{"compound": "hcp Ni", "space_group": "P6_3/mmc", "system": "(10-10) plane strained biaxially by -3%, remaining dimensions unchanged", "method": "LDA (VWN)", "density of states within about 0.2 eV of the Fermi level [states/eV per atom]": 1.909, "mean Fermi velocity [10⁵ m/s]": 2.003, "spin polarisation near the Fermi level [%]": -81.96, "largest spin moment on one atom [μB]": 0.599, "measured": "unstrained Ni (Fm-3m): ordered moment = 0.6 μB (for Ni, reduced to saturation at 0 K)"}
{"compound": "LaZn2Al2", "space_group": "I4/mmm", "method": "HSE06", "density of states within about 0.2 eV of the Fermi level [states/eV per atom]": 0.245}
{"compound": "Hf2TaSe2Te4", "space_group": "P3m1", "method": "r2SCAN", "density of states within about 0.2 eV of the Fermi level [states/eV per atom]": 0.371}
{"compound": "Pt7Ni2", "space_group": "P-31m", "system": "at 7.5 GPa", "method": "BEEF-vdW", "density of states within about 0.2 eV of the Fermi level [states/eV per atom]": 1.546, "spin polarisation near the Fermi level [%]": -45.84, "largest spin moment on one atom [μB]": 0.908}
{"compound": "VPtTe4", "space_group": "P2/m", "method": "r²SCAN+D3(BJ)", "density of states within about 0.2 eV of the Fermi level [states/eV per atom]": 0.442, "spin polarisation near the Fermi level [%]": 22.17, "largest spin moment on one atom [μB]": 1.900}
{"compound": "ScRuZn2", "space_group": "I4/mmm", "system": "keeping the YRuZn2 lattice", "method": "optB88-vdW", "density of states within about 0.2 eV of the Fermi level [states/eV per atom]": 0.472, "mean Fermi velocity [10⁵ m/s]": 5.221}
{"compound": "CeScSi", "space_group": "I4/mmm", "method": "PBEsol+SOC", "density of states within about 0.2 eV of the Fermi level [states/eV per atom]": 3.165, "largest spin moment on one atom [μB]": 0.588, "largest orbital moment on one atom, in size [μB]": 0.423, "measured": "CeScSi (P-1): ordered moment = 1.51 μB (for Ce, 1.5 K, neutron powder diffraction)"}
{"compound": "Ti2Mo2C3N", "space_group": "R-3m", "method": "PBEsol", "density of states within about 0.2 eV of the Fermi level [states/eV per atom]": 0.326, "shear modulus (Hill average) [GPa]": 195.4, "Young's modulus (Hill average) [GPa]": 486.6, "elastic constant C11 [GPa]": 584.2, "elastic constant C12 [GPa]": 182.2, "elastic constant C13 [GPa]": 192.7}